Simulation summary

With WC, we obtain for AuCu3-type ScPd3 a DOS near EF (about ±0.2 eV) of 0.663 states/eV per atom and a mean Fermi speed of 3.687 10⁵ m/s. Calculations on zinc-blende CdSe (F-43m) (+1% biaxial strain in the (001) plane, other dimensions held) with GLLB-SC yield a CBM effective mass of 0.09 m₀. When CdSe (F-43m) is measured, the electron mass is 0.119 m_e (film, doped, 10.5 nm, 4.2 K, cyclotron resonance). Calculations on Ge1 Mo2 Pb1 S6 (Pc) with HSE06 yield a calculated bandgap energy of 1.0 eV. With r2SCAN, we obtain for Na1 O4 Sn1 V1 (Imma) a max. atomic moment of 1.53 Bohr magnetons, a net magnetization of 0.00 T and an energy advantage of parallel spin alignment over the best alternative arrangement of -12 meV per magnetic atom. Calculations on Ga1 Sb1 (at 8 GPa) with LDA yield a calculated bandgap energy of 0.6 eV. In the lab, Ga1 Sb1 (zinc-blende, F-43m) at ambient pressure shows a band gap of 0.68 eV (direct). Calculations on an isolated sheet of Cl8 Mg1 Mn1 Zn2 with r2SCAN yield a largest local magnetic moment (spin contribution) of 4.439 Bohr magnetons and a mixing energy relative to isostructural MnZnCl4 and MgZnCl4 sheets of 0.222 meV per atom. Calculations on NaCl-type InTe (-1% biaxial strain in the (111) plane) with PW91 yield a DOS near EF (about ±0.2 eV) of 0.450 states/eV per atom and a mean Fermi speed of 10.20 10⁵ m/s. Calculations on a (114)-oriented surface of Ga5 Yb1 (I4/mmm) with r²SCAN+rVV10 yield a work function Φ of 4.1 eV. With PBE, we obtain for Al1 N1 (remark: without LO-TO splitting) a top zone-centre optical mode of 708 cm⁻¹. In experiments on Al1 N1 (F-43m), the highest zone-centre phonon is 646 cm⁻¹ (film, infrared spectroscopic ellipsometry). Calculations on Li1 P4 Pa7 S12 (P1) with r²SCAN+rVV10 yield a net magnetic moment μ of 0.0 μB/atom. Calculations on Ba1 O7 U1 W1 (Cmcm) with r²SCAN+rVV10 yield a formation enthalpy of -3.0 eV atom⁻¹. Calculations on Ni1 Si1 Y1 (P-6m2) with r2SCAN yield a calculated bandgap energy of 0.0 eV. Calculations on PaNS (P4/nmm) with r²SCAN+D4 yield a volumetric mass density of 9.44 g/cm^3 and an energy relative to the most stable decomposition products of -294 meV per atom. With TPSS, we obtain for Bi1 O6 Sr2 Ta1 (I4/m) a calculated bandgap energy of 2.8 eV. Calculations on B2 P1 Sb1 (P-4m2) with GW (G0W0 from PBEsol) yield a calculated min. direct gap of 1.159 eV. Calculations on brucite Mg(OH)2 with a hybrid's calculation of manganese's light (HSE06 ΔSCF on r²SCAN+U's structure, scaled to measurement) yield a luminescence energy of divalent manganese of 1.58 eV.